Computed values

hybrid DFT (HSE06) run on Cs3PbHg2Cl9 (space group P-3m1) finished: theoretical minimum direct band gap = 2.34 eV, theoretical band-gap energy (incl. SOC) = 1.20 eV, theoretical lowest direct bandgap including spin-orbit interaction = 2.24 eV
hybrid DFT (HSE06) run on C₁₄H₈O₃ (space group #15) finished: theoretical minimum direct band gap = 2.86 eV, theoretical band-gap energy (incl. SOC) = 2.82 eV
hybrid DFT (HSE06) run on ordered Ba₀.₅Sr₀.₅AgTeF (space group #99) finished: theoretical minimum direct band gap = 2.29 eV, theoretical band-gap energy (incl. SOC) = 2.04 eV, theoretical lowest direct bandgap including spin-orbit interaction = 2.04 eV
hybrid DFT (HSE06) run on RaWF6 (space group C2/m) finished: theoretical minimum direct band gap = 2.25 eV
hybrid DFT (HSE06) run on Er₂O₂Se (space group #164) (remark: 4f levels left out) finished: theoretical minimum direct band gap = 3.22 eV, theoretical band-gap energy (incl. SOC) = 2.97 eV
r2SCAN+rVV10 run on Rb₂RuI₂Cl₄ (space group #12) finished: theoretical minimum direct band gap = 0.46 eV, theoretical band-gap energy (incl. SOC) = 0.16 eV
hybrid DFT (HSE06) run on BiSc(BO₃)₂ (space group #148) finished: theoretical minimum direct band gap = 5.31 eV, theoretical band-gap energy (incl. SOC) = 4.26 eV, theoretical lowest direct bandgap including spin-orbit interaction = 4.40 eV
GW (G0W0@r2SCAN) run on YGaTeO6 (space group P-31c) finished: theoretical minimum direct band gap = 6.17 eV, renormalisation factor Z at the valence-band maximum = 0.78, quasiparticle renormalization factor Z at the CBM = 0.83, theoretical band-gap energy (incl. SOC) = 6.10 eV, theoretical lowest direct bandgap including spin-orbit interaction = 6.17 eV
r2SCAN+U run on Co₅V₂O₈(OH)₄ (space group #12) finished: theoretical minimum direct band gap = 2.66 eV
hybrid DFT (HSE06) run on La₂Bi₂Ti₃O₁₂ (space group #42) finished: theoretical minimum direct band gap = 3.76 eV, theoretical band-gap energy (incl. SOC) = 3.49 eV, theoretical lowest direct bandgap including spin-orbit interaction = 3.76 eV
hybrid DFT (HSE06) run on Y₂HfO₅ (space group #63) finished: theoretical minimum direct band gap = 5.94 eV
GW (G0W0@r2SCAN) run on orthorhombic Ba2SiO4 (space group Pnma) finished: theoretical minimum direct band gap = 7.48 eV, renormalisation factor Z at the valence-band maximum = 0.78, quasiparticle renormalization factor Z at the CBM = 0.85, theoretical band-gap energy (incl. SOC) = 7.48 eV, theoretical lowest direct bandgap including spin-orbit interaction = 7.48 eV
r2SCAN+rVV10 run on AgAuSe (space group #9) finished: theoretical minimum direct band gap = 1.51 eV, theoretical band-gap energy (incl. SOC) = 1.15 eV
DFT (r2SCAN) run on SmZnAsO (space group P4/nmm) (remark: 4f levels left out) finished: theoretical minimum direct band gap = 1.35 eV; vs expt.: band gap 1.9 eV (optical)
hybrid DFT (HSE06) run on C₁₃H₄O₂S₅ (space group #2) finished: theoretical minimum direct band gap = 1.43 eV, theoretical band-gap energy (incl. SOC) = 1.41 eV
HSE06+D3 run on beta-As2Te3 (space group R-3m) finished: theoretical minimum direct band gap = 0.28 eV, ρ_calc = 6.82 g/cm^3, decomposition energy ΔEd (compound minus competing phases) = 10 meV per atom; vs expt.: As2Te3 (C2/m): band gap 1.0 eV (298 K); As2Te3 (monoclinic, C2/m): density 6.25 g/cm³